Simulation summary

Compound; Symmetry; System; Method; Remark; Result; measured
La2Ti2O5Se2; I4/mmm; -; HSE06; -; calculated band gap 1.3 eV; -
Cu3Au-type Ni3In; -; double counting: fixed, kelvin: 600; PBEsol+DMFT at 600 K with a fixed double counting; -; magnetic-ion contribution to the states at the poorer edge of the DMFT gap (0 if there is no gap or a wide band sets it) 0.0 %; -
cubic BAs; F-43m; -; GW (G₀W₀@PBEsol); -; calculated band gap 1.8 eV; band gap = 1.82 eV (zincblende)
TiOF; P21/m; -; r2SCAN+rVV10; -; "maximum atomic magnetic moment μ_max 0.56 Bohr magnetons; μ_0M_s 0.00 T; energy of the lowest non-ferromagnetic order relative to the ferromagnetic state -12 meV per magnetic atom"; -
alpha-LiNH2; I-4; -; HSE06; -; calculated minimum direct band gap 5.06 eV; -
zinc-blende ZnS; F-43m; +3% biaxial strain in the (001) plane, other dimensions held; WC; -; effective mass of electrons 0.15 mₑ; unstrained ZnS (zincblende, F-43m): electron mass = 0.34 m_e (average mass at zone centre)
2H-MoTe2; P6_3/mmc; -; GLLB-SC; doubtful; hole effective mass (harmonic mean over directions) 0.714 mₑ; -
NaCaC2N; Cm; -; PBEsol; -; total magnetic moment per atom 0.0 μB/atom; -
CsHgSiTe3; P-1; -; r2SCAN+rVV10; -; "density ρ 5.62 g/cm³; energy of cohesion 2.84 eV per atom"; -
SrPd2Cd2; I4/mmm; -; r2SCAN+rVV10; -; mean atomic volume 23 Å³ per atom; -
HgCdAsBr; Pmma; -; HSE06; -; calculated band gap 2.0 eV; -
zinc-blende ZnSe; F-43m; +2% uniaxial strain along [111]; Stillinger-Weber (force field); -; "total energy per atom referenced to zero strain 2.287 meV/atom; uniaxial stress σ (positive in tension) 1.659 GPa"; -
TiNbS2; P-6m2; -; PBEsol; -; electrical resistivity at 300 K 16 μΩ cm; -
InGaSi2S2; P2_1/m; -; HSE06; -; calculated band gap 1.9 eV; -
YAgSe2; P-3m1; element: Ag; PBEsol, harmonic; -; Ag RMS thermal displacement per Cartesian direction at 298 K from PBEsol 0.153 Å; -
Fe2O2F; C2/c; -; r2SCAN+rVV10; -; "maximum atomic magnetic moment μ_max 3.47 Bohr magnetons; μ_0M_s 0.00 T; energy of the lowest non-ferromagnetic order relative to the ferromagnetic state -191 meV per magnetic atom"; -
HfPtSe2Te2; Pm; freestanding sheet, thickness of 2 layers; PBE+D3(BJ); -; cleavage energy 0.6 J/m2; -
LaAg2In; Fm-3m; -; PBEsol; -; "density of states within about 0.2 eV of the Fermi energy 0.409 states/eV per atom; mean Fermi speed 6.224 10⁵ m/s"; -
TbCrC2; Pnma; -; r2SCAN; 4f levels left out; calculated band gap 0.0 eV; -
ZrTeI; F-43m; -; r2SCAN+rVV10; -; total magnetic moment per atom 0.0 μB/atom; -
Rb2CaHf8N12; C2/m; -; r2SCAN; -; "average surface energy γ_avg of the Wulff particle 0.79 J/m2; Wulff area ratio A_{hkl}/A_total for the dominant form 68 %; equilibrium crystal shape (ECS) flatness 4.08; elongation of the Wulff shape 1.09; sphericity (Wulff construction) 0.65; E_form (5 nm NP) -1.575 eV per atom"; -
alpha-Ti; P63/mmc; at 3 GPa; RPBE; -; "density of states within about 0.2 eV of the Fermi energy 1.083 states/eV per atom; direction-averaged Drude plasma frequency 3.801 eV; Drude ħω_p (ab-plane component) 3.758 eV; Drude plasma frequency for light polarized along c 3.885 eV; ρ_0λ averaged over transport directions 11.81 10⁻¹⁶ Ω m²; basal-plane ρλ 12.81 10⁻¹⁶ Ω m²"; Ti (P63/mmc) at ambient pressure: plasma energy = 2.52 eV (Drude fit by eye to infrared optical constants)
Cs2ReI6; Fm-3m; -; r2SCAN+rVV10; -; "smallest principal effective mass of holes 1.13 mₑ; effective hole mass m_h* along the direction of largest mass 1.13 mₑ; DOS effective mass m_d* for holes 2.86 mₑ; energy separation to the next band at the valence band maximum 0.02 eV; smallest separation ΔE_min to the next band for near-edge hole states 0.00 eV; splitting between the spin-up and spin-down valence band maxima 0.00 eV"; -
Gd2Ir5SnSi2; P4/mbm; -; r2SCAN; -; total magnetic moment per atom 1.4 μB/atom; -
Hg3GeF6; C2/m; -; rev-vdW-DF2; -; "density ρ 7.10 g/cm³; formation energy with respect to competing phases 22 meV/atom"; -
ZrCoGeH; P4/nmm; -; isotropic Eliashberg theory in PBEsol; -; superconducting transition temperature from isotropic Eliashberg theory 0.0 K; -
CsBaSb; Pnma; -; HSE06; -; calculated band gap 1.9 eV; -
Cu6InBi; Pmm2; -; r2SCAN; -; calculated band gap 0.0 eV; -
Y2TiSiO7; P2_1; -; r2SCAN; -; calculated minimum direct band gap 5.00 eV; -
BaPdH3; Pm-3m; -; PBEsol; -; mean atomic volume 12 Å³ per atom; -
ZnCS3; R-3c; -; MACE-MPA-0 (machine-learned potential); without LO-TO splitting; highest-frequency Γ mode without LO–TO splitting 855 1/cm; -
YB3O6; C2; -; PBEsol; -; mean atomic volume 12 Å³ per atom; -